Calculated properties

melt-quenched amorphous 48.1Al2O3-51.9HfO2 (mol%) / r2SCAN+rVV10 (remark: a learned potential made the glass) / mass density 5.863 g/cm3 / Young's modulus E 147.137 GPa / cation coordination number (mean) 5.203 / average bond distance 1.933 Å / formation energy relative to the pure elements -3.401 eV atom⁻¹
CaW2B6 (space group Immm) / r²SCAN / ρ 8.39 g/cm3 / E_compound − E_competing phases 42 meV per atom / cohesive energy per atom 6.51 eV atom⁻¹ / DOS at the Fermi level 0.29 per eV per atom
Ca2In (space group I4/mmm) / r²SCAN / ρ 3.238 g/cm3 / average nearest-neighbor distance 3.308 Å / cell length a 3.857 Å / unit cell dimension c 13.44 Å / closest interatomic contact involving indium 3.308 Å
Ni4AlSi2 (space group P21/m) / r²SCAN / ρ 6.56 g/cm3
ScZr3N4 (space group C2/m) / r²SCAN / ρ 6.55 g/cm3 / E_compound − E_competing phases 6 meV per atom / cohesive energy per atom 7.05 eV atom⁻¹ / DOS at the Fermi level 0.28 per eV per atom
FeMoO3 (space group P63/mmc) / r2SCAN+U / ρ 5.76 g/cm3 / E_compound − E_competing phases 16 meV per atom
melt-quenched amorphous 74.2SnO2-15.7Al2O3-10.1Ga2O3 (mol%) / r2SCAN+rVV10 (remark: a learned potential made the glass) / mass density 5.814 g/cm3 / Young's modulus E 135.672 GPa / cation coordination number (mean) 5.402 / average bond distance 1.989 Å / formation energy relative to the pure elements -2.102 eV atom⁻¹
BaCo2Pb2 (space group I4/mmm) / PBEsol / ρ 9.502 g/cm3 / average nearest-neighbor distance 2.767 Å / cell length a 4.531 Å / unit cell dimension c 11.40 Å / average Pb-site bond length (4 nearest neighbors) 2.555 Å
Hf3PbC2 (space group P63/mmc) / r²SCAN / ρ 13.25 g/cm3 / average nearest-neighbor distance 2.406 Å / cell length a 3.341 Å / unit cell dimension c 19.88 Å / average Pb-site bond length (12 nearest neighbors) 3.238 Å [observed: a = 3.336, c = 19.766 Å (polycrystal, Rietveld refinement)]
melt-quenched amorphous Ga24Sb12Se64 / r2SCAN+rVV10 / mass density 4.829 g/cm3 / Young's modulus E 26.733 GPa / average bond distance 2.489 Å / formation energy relative to the pure elements -0.405 eV atom⁻¹
Y2AsTe (space group R-3m) / r²SCAN / ρ 5.850 g/cm3 / average nearest-neighbor distance 2.937 Å / cell length a 4.198 Å / unit cell dimension c 21.23 Å / average Y-site bond length (6 nearest neighbors) 3.006 Å
melt-quenched amorphous 72HfO2-22La2O3-6.1MgO (mol%) / r2SCAN+rVV10 (remark: a learned potential made the glass) / mass density 7.912 g/cm3 / Young's modulus E 113.026 GPa / cation coordination number (mean) 6.412 / average bond distance 2.248 Å / formation energy relative to the pure elements -3.726 eV atom⁻¹